Calculated properties

According to DFT (PBEsol), L12 Ni3Sn in Pm-3m has a single-crystal elastic constant C44 of 109.8 GPa, a Poisson's ratio (Hill) of 0.298, a longitudinal wave velocity of the polycrystalline aggregate of 5.590 km/s, a transverse elastic wave velocity in the polycrystal of 3.001 km/s and a Debye temperature Θ$_{D}$ from the average sound velocity of 430.6 K. At the DFT (PBEsol) level, RhCuAl$_{4}$ in I422 shows a single-crystal elastic constant C44 of 35.09 GPa, an intraband plasma frequency ω$_{p}$ (isotropic average) of 6.312 eV, an in-plane Drude plasma frequency of 6.750 eV, a c-axis Drude plasma frequency of 5.328 eV, an orientation-averaged ρλ product of 9.936 10⁻¹⁶ Ω m² and a ρ$_{0λ}$ within the basal plane of 8.919 10⁻¹⁶ Ω m². At the PET-OMat-S (machine-learned potential) level, TiMoC in P3m1 (remark: doubtful: the cell is unstable against strain in DFT) shows a single-crystal elastic constant C44 of 65.49 GPa, a Poisson's ratio (Hill) of 0.317, a longitudinal wave velocity of the polycrystalline aggregate of 6.934 km/s, a transverse elastic wave velocity in the polycrystal of 3.591 km/s and a Debye temperature Θ$_{D}$ from the average sound velocity of 513.2 K. According to MACE-MPA-0 (machine-learned potential), CuRhAl$_{2}$ in P4/mmm has a single-crystal elastic constant C44 of 100.6 GPa, a Poisson's ratio (Hill) of 0.339, a longitudinal wave velocity of the polycrystalline aggregate of 6.081 km/s, a transverse elastic wave velocity in the polycrystal of 3.002 km/s and a Debye temperature Θ$_{D}$ from the average sound velocity of 423.1 K. At the PET-OMAD-S (machine-learned potential) level, cooperite (platinum monosulfide) shows a single-crystal elastic constant C44 of 26.46 GPa, a Poisson's ratio (Hill) of 0.399, a longitudinal wave velocity of the polycrystalline aggregate of 4.111 km/s, a transverse elastic wave velocity in the polycrystal of 1.684 km/s and a Debye temperature Θ$_{D}$ from the average sound velocity of 215.4 K. At the PET-MAD-S 1.6 (machine-learned potential) level, Zr$_{2}$RuC in P6$_{3}$/mmc shows a single-crystal elastic constant C44 of 63.45 GPa, a Poisson's ratio (Hill) of 0.285, a longitudinal wave velocity of the polycrystalline aggregate of 6.100 km/s, a transverse elastic wave velocity in the polycrystal of 3.344 km/s and a Debye temperature Θ$_{D}$ from the average sound velocity of 443.6 K. At the EAM (force field) level, TaMo$_{2}$Pt in P4$_{2}$/mmc shows a single-crystal elastic constant C44 of 76.96 GPa, a Poisson's ratio (Hill) of 0.330, a longitudinal wave velocity of the polycrystalline aggregate of 5.088 km/s, a transverse elastic wave velocity in the polycrystal of 2.561 km/s and a Debye temperature Θ$_{D}$ from the average sound velocity of 335.3 K. At the PET-OMat-S (machine-learned potential) level, HgZn$_{2}$Te$_{3}$ in I$\bar{4}$m2 shows a single-crystal elastic constant C44 of 26.06 GPa, a Poisson's ratio (Hill) of 0.296, a longitudinal wave velocity of the polycrystalline aggregate of 3.199 km/s, a transverse elastic wave velocity in the polycrystal of 1.722 km/s and a Debye temperature Θ$_{D}$ from the average sound velocity of 180.6 K. According to PET-OMAD-S (machine-learned potential), geikielite (magnesium metatitanate) (at 7.5 GPa) has a single-crystal elastic constant C44 of 93.65 GPa, a Poisson's ratio (Hill) of 0.298, a longitudinal wave velocity of the polycrystalline aggregate of 8.961 km/s, a transverse elastic wave velocity in the polycrystal of 4.810 km/s and a Debye temperature Θ$_{D}$ from the average sound velocity of 747.6 K. As measured, MgTiO3 (R-3) at ambient pressure has a Debye temperature of 687 K (from elastic constants, from the density and sound velocities measured by Liebermann). As measured, MgTiO3 (ilmenite structure, R-3) at ambient pressure has a longitudinal speed of sound of 8.38 km/s (polycrystal) and a transverse speed of sound of 4.49 km/s (polycrystal). At the DFT (PBEsol) level, rock-salt titanium mononitride in Fm$\bar{3}$m (at 5 GPa) shows a single-crystal elastic constant C44 of 177.1 GPa, a Poisson's ratio (Hill) of 0.229, a longitudinal wave velocity of the polycrystalline aggregate of 10.40 km/s, a transverse elastic wave velocity in the polycrystal of 6.168 km/s and a Debye temperature Θ$_{D}$ from the average sound velocity of 972.7 K. In the lab, TiN (B1, Fm-3m) at ambient pressure shows a Debye temperature of 636 K (calorimetric, computed per mole of metal atoms only, low-temperature specific heat). In the lab, TiN (Fm-3m) at ambient pressure shows a Poisson's ratio of 0.19 (polycrystal, 298 K), a longitudinal speed of sound of 9.4 km/s (Brillouin scattering) and a transverse speed of sound of 5.72 km/s (Brillouin scattering). In the lab, TiN (cubic, Fm-3m) at ambient pressure shows a C44 of 163 GPa. At the PET-OMAD-S (machine-learned potential) level, magnesite (magnesium carbonate) in R$\bar{3}$c shows a single-crystal elastic constant C44 of 57.26 GPa, a largest normal-mode wavenumber at the simulation cell's Brillouin-zone center of 1434 cm^-1, a Poisson's ratio (Hill) of 0.231, a longitudinal wave velocity of the polycrystalline aggregate of 8.291 km/s, a transverse elastic wave velocity in the polycrystal of 4.907 km/s and a Debye temperature Θ$_{D}$ from the average sound velocity of 769.3 K. In experiments on MgCO3 (R-3c), the C44 is 54.8 GPa (magnesite, 298 K), the Poisson's ratio is 0.25, the longitudinal speed of sound is 8.241 km/s (calcite type, 298 K, Hill average from measured single-crystal stiffnesses, ultrasonic pulse), the transverse speed of sound is 4.75 km/s (magnesite) and the Debye temperature is 746.8 K (single crystal, 298 K, from elastic constants, Hill average from single-crystal elastic constants, ultrasonic pulse). According to PET-OMAD-S (machine-learned potential), Na3As-type sodium antimonide has a single-crystal elastic constant C44 of 8.94 GPa, a Poisson's ratio (Hill) of 0.231, a longitudinal wave velocity of the polycrystalline aggregate of 3.652 km/s, a transverse elastic wave velocity in the polycrystal of 2.160 km/s and a Debye temperature Θ$_{D}$ from the average sound velocity of 232.1 K. According to EAM (force field), CoTi$_{3}$ in P4/mmm has a single-crystal elastic constant C44 of 82.22 GPa, a Poisson's ratio (Hill) of 0.375, a longitudinal wave velocity of the polycrystalline aggregate of 5.502 km/s, a transverse elastic wave velocity in the polycrystal of 2.457 km/s and a Debye temperature Θ$_{D}$ from the average sound velocity of 327.6 K. According to MACE-MPA-0 (machine-learned potential), hexagonal zinc(II) selenide has a single-crystal elastic constant C44 of 22.21 GPa. According to DFT (PBEsol), AgGaTe2 in I-42d has a single-crystal elastic constant C44 of 24.37 GPa, a largest normal-mode wavenumber at the simulation cell's Brillouin-zone center of 199.8 cm^-1, a Poisson's ratio (Hill) of 0.336, a longitudinal wave velocity of the polycrystalline aggregate of 3.489 km/s, a transverse elastic wave velocity in the polycrystal of 1.734 km/s and a Debye temperature Θ$_{D}$ from the average sound velocity of 186.8 K. Measurements on it find a longitudinal speed of sound of 2.99 km/s and a Debye temperature of 212 K (chalcopyrite). According to DFT (PBEsol), AgSn in I4$_{1}$/amd has a single-crystal elastic constant C44 of -1.15 GPa. According to SevenNet-l3i5 (machine-learned potential), ZrNbCN in P3m1 has a single-crystal elastic constant C44 of 142.4 GPa, a Poisson's ratio (Hill) of 0.287, a longitudinal wave velocity of the polycrystalline aggregate of 7.984 km/s, a transverse elastic wave velocity in the polycrystal of 4.365 km/s and a Debye temperature Θ$_{D}$ from the average sound velocity of 633.9 K. According to PET-OMAD-S (machine-learned potential), CdZnTe2 in R3m has a single-crystal elastic constant C44 of 16.10 GPa, a Poisson's ratio (Hill) of 0.311, a longitudinal wave velocity of the polycrystalline aggregate of 3.385 km/s, a transverse elastic wave velocity in the polycrystal of 1.771 km/s and a Debye temperature Θ$_{D}$ from the average sound velocity of 187.6 K. At the PET-OMat-S (machine-learned potential) level, Ti$_{2}$VCN$_{2}$ in I4/mmm shows a single-crystal elastic constant C44 of 145.9 GPa, a Poisson's ratio (Hill) of 0.235, a longitudinal wave velocity of the polycrystalline aggregate of 9.563 km/s, a transverse elastic wave velocity in the polycrystal of 5.629 km/s and a Debye temperature Θ$_{D}$ from the average sound velocity of 877.4 K. At the DFT (PBEsol) level, CsCl-type SrCd shows a single-crystal elastic constant C44 of 23.14 GPa, an intraband plasma frequency ω$_{p}$ (isotropic average) of 4.848 eV, an orientation-averaged ρλ product of 14.94 10⁻¹⁶ Ω m², a Poisson's ratio (Hill) of 0.240, a longitudinal wave velocity of the polycrystalline aggregate of 3.137 km/s and a transverse elastic wave velocity in the polycrystal of 1.834 km/s. According to DFT (PBEsol), B1 zirconium mononitride has a single-crystal elastic constant C44 of 124.0 GPa, a Poisson's ratio (Hill) of 0.250, a longitudinal wave velocity of the polycrystalline aggregate of 8.104 km/s, a transverse elastic wave velocity in the polycrystal of 4.679 km/s and a Debye temperature Θ$_{D}$ from the average sound velocity of 679.1 K. As measured, it has a C44 of 138 GPa (295 K, neutron scattering), a Poisson's ratio of 0.22 (sound velocity) and a Debye temperature of 515 K (calorimetric). According to PET-MAD-S 1.6 (machine-learned potential), NbSiC in P4/nmm has a single-crystal elastic constant C44 of 19.85 GPa and a Poisson's ratio (Hill) of 0.358. According to PET-OMat-S (machine-learned potential), CrHfN$_{2}$ in P4/mmm has a single-crystal elastic constant C44 of 92.01 GPa, a Poisson's ratio (Hill) of 0.256, a longitudinal wave velocity of the polycrystalline aggregate of 6.197 km/s, a transverse elastic wave velocity in the polycrystal of 3.547 km/s and a Debye temperature Θ$_{D}$ from the average sound velocity of 534.3 K. According to Stillinger-Weber (force field), wurtzite zinc(II) sulfide has a single-crystal elastic constant C44 of 20.44 GPa, a Poisson's ratio (Hill) of 0.372, a longitudinal wave velocity of the polycrystalline aggregate of 5.164 km/s, a transverse elastic wave velocity in the polycrystal of 2.330 km/s and a Debye temperature Θ$_{D}$ from the average sound velocity of 289.5 K. As measured, it has a C44 of 28.6 GPa and a Poisson's ratio of 0.31 (single crystal). As measured, ZnS (F-43m) has a transverse speed of sound of 2.776 km/s (295 K, Voigt-Reuss-Hill average of measured elastic constants) and a Debye temperature of 346 K (from elastic constants, from measured elastic constants). As measured, ZnS (sphalerite, F-43m) has a longitudinal speed of sound of 5.36 km/s.